Formula & Space group & Case & measured & Functional & Remark & Result \\
\hline
rhombohedral K$_{3}$Tl$_{3}$PbO$_{8}$ (potassium thallium lead oxide) & No. 166 & - & - & r²SCAN & - & E(VB) − E(VB−1) 0.00 eV \\
titanite-type CaSi$_{2}$O$_{5}$ & No. 15 & - & - & r2SCAN+D3 & - & shear modulus (isotropic average) 70.4 GPa; aggregate Young's modulus 187 GPa; isotropic transverse contraction ratio 0.331; elastic tensor component C$_{11}$ 284 GPa; elastic tensor component C$_{12}$ 93.0 GPa; elastic tensor component C$_{13}$ 97.6 GPa \\
monoclinic In$_{4}$NP$_{2}$As & No. 6 & - & - & r²SCAN & - & shortest As nearest-neighbour distance 2.609 Å; longest As bond length in the first coordination shell 2.683 Å \\
monoclinic Na$_{4}$CdH$_{6}$ (sodium cadmium hydride) & No. 9 & - & - & r²SCAN & - & per-atom electron population of the occupied Cd(4d) states 9.9; Cd 4d-band center vs. VBM (occupied states) -7.08 eV; per-atom electron population of the occupied H(1s) states 1.6; H 1s-band center vs. VBM (occupied states) -1.09 eV \\
monoclinic Ca$_{2}$CeThAs$_{4}$ (calcium cerium thorium arsenide) & No. 10 & - & - & r2SCAN+rVV10 & - & elastic stiffness C11 109 GPa; elastic stiffness C12 34.1 GPa; elastic stiffness C13 45.7 GPa; elastic stiffness C22 127 GPa; elastic stiffness C23 46.3 GPa; elastic stiffness C33 112 GPa \\
rhombohedral Sr$_{3}$Y(BO$_{3}$)$_{3}$ & No. 148 & electrons & - & HSE06 with spin–orbit coupling & - & S (300 K, doping 1e+18 cm⁻³) -409 μV K⁻¹; S (300 K, doping 1e+19 cm⁻³) -218 μV K⁻¹; S (300 K, doping 1e+20 cm⁻³) -71 μV K⁻¹ \\
orthorhombic BaCaZnSb$_{2}$ (barium calcium zinc antimonide) & No. 36 & absolute temperature 600 K & - & r2SCAN+rVV10 & - & upper cut-off frequency enclosing 50% of the integrated spectral thermal conductivity κ(ω) 41 cm⁻¹; upper cut-off frequency enclosing 90% of the integrated spectral thermal conductivity κ(ω) 110 cm⁻¹ \\
orthorhombic RbYAuTe$_{3}$ (rubidium yttrium gold telluride) & No. 63 & - & - & r2SCAN+rVV10 & - & unscreened free-carrier plasma energy ħω_p 2.14 eV; minimum unscreened plasma energy over polarizations 0.36 eV; position of the lowest plasmon resonance 12.78 eV; solar-weighted absorptance of an optically thick sample 70 %; visible light transmittance of a 10 nm film 79 %; hyperbolic bandwidth 0.44 eV \\
3R-MoS$_{2}$ & No. 160 & - & volume 17.68 Å³/atom (diffraction) & r2SCAN+D3(BJ) & - & volume per atom 17.8 Å3/atom \\
monoclinic La$_{2}$CuP$_{2}$O & No. 12 & - & - & r²SCAN & - & energy above the convex hull 0.0 meV atom⁻¹; E$_{coh}$ 5.51 eV atom⁻¹; calculated density 5.75 g cm⁻³ \\
monoclinic MnIrO$_{4}$ (manganese iridium oxide) & No. 14 & - & - & r2SCAN+U & - & absolute local spin moment on Mn including SOC 2.64 μB; absolute local spin moment on Ir including SOC 0.24 μB \\
L12 CrPt3 & Pm-3m & - & ordered moment 2.88 μB (for Cr, polarized neutron diffraction) & N12 & - & density of states within about 0.4 eV of the Fermi energy 1.155 states/eV per atom; near-E$_{F}$ spin polarization 58.52 %; maximum site-projected spin moment 2.597 μB \\
monoclinic CuPtTe$_{4}$ (copper platinum telluride) & No. 10 & - & - & r2SCAN+rVV10 & - & E$_{f}$ -0.16 eV atom⁻¹ \\
monoclinic Y$_{2}$Ag$_{2}$Te$_{3}$S & No. 8 & - & - & r2SCAN+rVV10 shifted to the HSE06 gap & - & n(589 nm) at 8° from c 3.55; refractive index along the b axis at 589 nm 3.67; refractive index at 589 nm nearly normal to the bc plane 3.71 \\
tetragonal intermetallic Rh$_{2}$Cu$_{3}$ & No. 139 & 4 GPa & - & r²SCAN & doubtful & magnetic moment per atom 0.33 μB per atom \\
trigonal CsRb(BH$_{4}$)$_{2}$ & No. 164 & - & - & r²SCAN & - & energy above the convex hull 6 meV atom⁻¹; E$_{coh}$ 3.16 eV atom⁻¹; calculated density 2.38 g cm⁻³ \\
triclinic CaWON$_{2}$ & No. 1 & - & - & r²SCAN & without LO-TO splitting & maximum zone-center phonon frequency (no LO-TO splitting) 1067 cm⁻¹ \\
triclinic C$_{8}$H$_{8}$BrN$_{3}$O$_{2}$S & No. 2 & - & - & r2SCAN+rVV10 & - & m*$_{h}$,a 1.9 m0 \\
rhombohedral Nb$_{3}$W(PO$_{4}$)$_{6}$ & No. 146 & - & - & r2SCAN+U & - & opposite-spin valence band edge below the VBM 2.65 eV; energy of the other spin channel's band edge above the conduction band minimum 0.04 eV \\
rhombohedral RbBiBe$_{2}$Cl$_{8}$ (rubidium bismuth beryllium chloride) & No. 148 & - & - & r2SCAN+rVV10 & - & in-plane (ab) hole effective mass 7.3 m0; hole eff. mass (c direction) 5.7 m0 \\
tetragonal ScTe (scandium telluride) & No. 129 & - & - & r2SCAN+rVV10 & - & volume-normalized absorption cross section of a small nanosphere in water (400–700 nm) 11 μm²/μm³; volume-normalized absorption cross section of a small nanosphere in water (700–1350 nm) 14 μm²/μm³ \\
cubic NaBi$_{2}$TaO$_{6}$ (sodium bismuth tantalum oxide) & No. 205 & (201) face & - & r²SCAN & - & surface formation energy 0.84 J/m^2 \\
hexagonal Mg$_{14}$NbSb (magnesium niobium antimonide) & No. 187 & - & - & r²SCAN & - & magnetic moment per atom 0.00 μB per atom \\
2H-TaSe$_{2}$ & - & uniaxial strain ∥ [1-100]: +1.6%, transverse dimensions constant & - & r2SCAN+D3(BJ) & - & wavenumber of the lowest-lying optical phonon at the Brillouin zone centre (negative if imaginary) 16.71 cm⁻¹ \\
orthorhombic ErSi (erbium silicide) & No. 63 & (010) face & - & r2SCAN+rVV10 & - & workfunction 2.55 eV \\
Sr9Ni7O21 & R-3c & - & - & r2SCAN+U & - & magnetic moment per atom 0.00 μB per atom \\
tetragonal MgCdSi$_{2}$As$_{4}$ & No. 82 & - & - & r²SCAN & - & square root of the c-axis mean-square displacement (MSD) of Mg at 298 K 0.125 Å; rms displacement of Mg perpendicular to c at 298 K 0.110 Å; square root of the c-axis mean-square displacement (MSD) of Cd at 298 K 0.127 Å; rms displacement of Cd perpendicular to c at 298 K 0.116 Å; square root of the c-axis mean-square displacement (MSD) of Si at 298 K 0.088 Å; rms displacement of Si perpendicular to c at 298 K 0.090 Å \\
triclinic Sr$_{2}$TiTaO$_{6}$ (strontium titanium tantalum oxide) & No. 2 & - & - & r2SCAN+U shifted to the HSE06 gap & - & n (λ = 589 nm, E at 42° to a) 2.20; n(589 nm) at 41° from c 2.33; RI (λ = 589 nm, close to the ac-plane normal) 2.42 \\
(10-1) monoclinic AgHgPS$_{4}$ surface & No. 7 & S-terminated, with 2 S beneath and, on the other side, S-terminated, with AgHgP beneath & - & r²SCAN & - & mean surface excess energy per unit area 0.30 J/m^2; average isotropic surface stress (positive = tensile) 0.1 N/m \\
a-Ge$_{0.48}$Se$_{0.52}$ & - & - & - & r2SCAN+rVV10 & a learned potential made the glass & mass density (ρ) 4.75 g cm⁻³ \\
(110) MnP-type ZrTe surface & No. 62 & d$_{slab}$ = 10.0 Å & - & r2SCAN+D3(BJ)-ATM+SOC & - & workfunction 3.83 eV \\
tetragonal intermetallic Ag$_{4}$AuGa$_{4}$ & No. 139 & - & - & r²SCAN & - & Ag–Ag nearest-neighbor distance 2.85 Å; shortest Ag–Ga bond length 2.88 Å; shortest Au–Ga bond length 2.89 Å \\